SrAgAs (space group I4_1md, no. 109)
functional: rSCAN
remark: doubtful: it includes the strain energy of another functional's geometry
heat of formation: -0.8 eV atom⁻¹

La2Ti3O9 (11-1) (space group C2/m, no. 12), half a layer of O termination above LaTi2O2, 4 O and La2Ti2O2, from the bulk band edges
functional: DFT (r2SCAN)
surface EA: 4.4 eV

Zr2O(PO4)2 (space group Cmce, no. 64)
functional: hybrid DFT (HSE06)
high-frequency dielectric constant: 3.12
refractive index n: 1.77
double refraction: 0.134
normal-incidence reflectivity from ε_∞: 0.077
electronic dipole polarizability: 17.1 Å³ per formula unit

clinoenstatite (MgSiO3) (space group P2_1/c, no. 14), neutral O vacancy, site 4e at 0.39 0.22 0.51, O-rich
functional: DFT (r2SCAN)
defect formation enthalpy ΔH_f: 6.0 eV

RbPbSb (space group P6_3mc, no. 186)
functional: r²SCAN+rVV10
electron occupation of the 5s subshell per antimony atom: 1.7
VBM-referenced center of mass of the occupied Sb 5s partial DOS: -8.78 eV
electron occupation of the 5p subshell per antimony atom: 3.7
VBM-referenced center of mass of the occupied Sb 5p partial DOS: -1.95 eV

ZrFe2SiP (space group I4mm)
functional: DFT (r2SCAN)
average partial charge on zirconium by Bader partitioning: 1.73 e
average partial charge on iron by Bader partitioning: -0.29 e
average partial charge on silicon by Bader partitioning: 0.07 e
average partial charge on phosphorus by Bader partitioning: -1.22 e

Y2Sc3S4 (space group P-3m1, no. 164)
functional: DFT (r2SCAN)
free-carrier plasma energy without interband screening: 2.93 eV
minimum unscreened plasma energy over polarizations: 2.65 eV
lowest plasmon frequency: 18.28 eV
plasmonic FOM (−Re ε/Im ε) at 633 nm: 0.83
solar-weighted absorptance of an optically thick sample: 39 %
visible light transmittance of a 10 nm film: 56 %

BaAuGa2Ge (space group I4mm, no. 107)
functional: DFT (r2SCAN)
orbital-resolved DOS at E_F for Ba 5d (eV⁻¹ per Ba atom): 0.36
orbital-resolved DOS at E_F for Au 5d (eV⁻¹ per Au atom): 0.085
orbital-resolved DOS at E_F for Ga 4s (eV⁻¹ per Ga atom): 0.076
orbital-resolved DOS at E_F for Ga 4p (eV⁻¹ per Ga atom): 0.32
orbital-resolved DOS at E_F for Ge 4s (eV⁻¹ per Ge atom): 0.017
orbital-resolved DOS at E_F for Ge 4p (eV⁻¹ per Ge atom): 0.29

Sc2AgAu (space group P4/mmm, no. 123)
functional: DFT (r2SCAN)
R at λ = 450 nm: 34 %
R at λ = 550 nm: 29 %
R at λ = 633 nm: 47 %
R at λ = 650 nm: 50 %

ZrV2Se4 (space group Cm, no. 8)
functional: DFT (r2SCAN)
calculated E_gap: 0.4 eV

glassy (Al2O3)0.52(B2O3)0.35(P2O5)0.13
functional: r²SCAN+rVV10
remark: a learned potential made the glass
density ρ: 2.505 g/cm3
Young's modulus: 79.264 GPa
average number of nearest neighbors per cation: 3.912
mean bond length: 1.645 Å
formation energy relative to the pure elements: -2.843 eV atom⁻¹

ordered AgAlTe1.5Se0.5 (space group C2, no. 5)
functional: DFT (r2SCAN)
shear modulus G: 18 GPa
Young's modulus: 47 GPa

Na3GdMn3O3(AsO4)3 (space group P6_3/m, no. 176)
functional: r²SCAN+U
average gadolinium spin moment with its induced spin polarisation included: 7 Bohr magnetons
average manganese spin moment with its induced spin polarisation included: 4 Bohr magnetons

FrK2CoO2 (space group I4/mmm)
functional: DFT (r2SCAN)
hole effective mass m_h* in the (001) plane: 5.9 mₑ

NaHg2IO6 (space group R-3, no. 148)
functional: DFT (r2SCAN)
electron occupation of the 5d subshell per mercury atom: 9.9
VBM-referenced center of mass of the occupied Hg 5d partial DOS: -4.87 eV
electron occupation of the 5p subshell per iodine atom: 1.4
VBM-referenced center of mass of the occupied I 5p partial DOS: -6.25 eV
electron occupation of the 2p subshell per oxygen atom: 5.0
VBM-referenced center of mass of the occupied O 2p partial DOS: -2.51 eV

Ba(PF6)F (space group P-1, no. 2), Cl replacing F, site 2i at 0.28 0.59 0.59, in the growth that favours it most
functional: r²SCAN with HSE06 band edges
remark: further charges may be stable
defect formation energy at the valence band maximum (q = +2): -2.44 eV
defect formation energy at the valence band maximum (q = +1): -1.00 eV

SrP2 (space group P21/c), interstitial H, in the growth that favours it most
functional: r²SCAN with HSE06 band edges
E_form (E_F at midgap): 1.38 eV

ordered Sn0.5Ge0.5S (space group Pmc2_1, no. 26)
functional: r²SCAN+rVV10
maximum phonon frequency: 323 cm⁻¹
highest longitudinal-optic mode frequency at the Brillouin zone centre: 323 cm⁻¹
phonon band center: 163 cm⁻¹
Debye temperature from the mean phonon frequency: 314 K
largest gap in the vibrational density of states (VDOS): 38 cm⁻¹
zero-point vibrational energy (ZPVE): 30.4 meV per atom

Mg2AlNbO6 (space group Fm-3m)
functional: mBJ
remark: doubtful
reciprocal of the direction-averaged inverse hole effective mass: 1.528 mₑ

Rh5Cu (space group P4/mmm, no. 123), at 12 GPa
functional: PET-OMat-S (machine-learned potential)
cell volume per atom: 13 Å³/atom

ZnS (110) [F-43m]/PbTiO3 (100) [P4mm] interface
functional: r²SCAN+rVV10
work of separation: 0.736 J m-2
minimum interfacial distance: 2.04 Å
interface dipole barrier: 1.13 eV

ZrRh3Ge2 (space group P6_3/mmc, no. 194)
functional: DFT (r2SCAN)
mean imaginary part of the interband dielectric function from 800 to 2500 nm: 25

NaYbS2 (space group R-3m)
functional: DFT (PBE)
cell volume per atom: 23 Å³/atom
lab value: volume = 21.68 Å³/atom (293 K, diffraction)

CsAgC2 (space group P4_2/mmc, no. 131)
functional: DFT (r2SCAN)
splitting of the top two valence bands: 0.00 eV

YAG (Y3Al5O12), interchange of one Al atom and one Y atom, charge: 0
functional: DFT (r2SCAN)
E_f (close antisite pair): 3.63 eV

Ni3Rh2Pt3 (space group Immm, no. 71)
functional: DFT (r2SCAN)
saturation magnetization: 0.62 T
spin polarization at the Fermi level: -51 %

Sr3Ir8B6 (space group Fmmm, no. 69)
functional: DFT (r2SCAN)
DOS at E_F with SOC: 0.20 per eV per atom

C9H10O4 (space group P1, no. 1)
functional: r²SCAN+rVV10 shifted to the HSE06 gap
RI (long-wavelength limit): 1.76
high-frequency dielectric constant: 3.09
refractive index n (λ = 589 nm): 1.81
long-wavelength birefringence: 0.449
double refraction for 589 nm light: 0.530
Abbe number: 19

TiRh5Zn4 (space group P4/mmm, no. 123)
functional: DFT (r2SCAN)
electric field gradient V_zz at Ti: 1.60 ×10²¹ V/m²
asymmetry parameter η of the Ti EFG tensor: 0.00
magnitude of e²qQ/h at the Ti site: 9.55 MHz
highest-frequency Ti NQR line: 2.05 MHz

Zr3O (11-20) (space group P6_3/mcm, no. 193)
functional: DFT (r2SCAN)
vacuum work function: 3.6 eV

L12 Cu3Zn
functional: DFT (r2SCAN)
heat of formation: -0.1 eV atom⁻¹
lab value: Cu3Zn (phase not stated): formation enthalpy = -30.1 kJ/mol (298 K)

SrAcTcN4 (space group P21/m)
functional: DFT (r2SCAN)
electron effective mass: 1.40 mₑ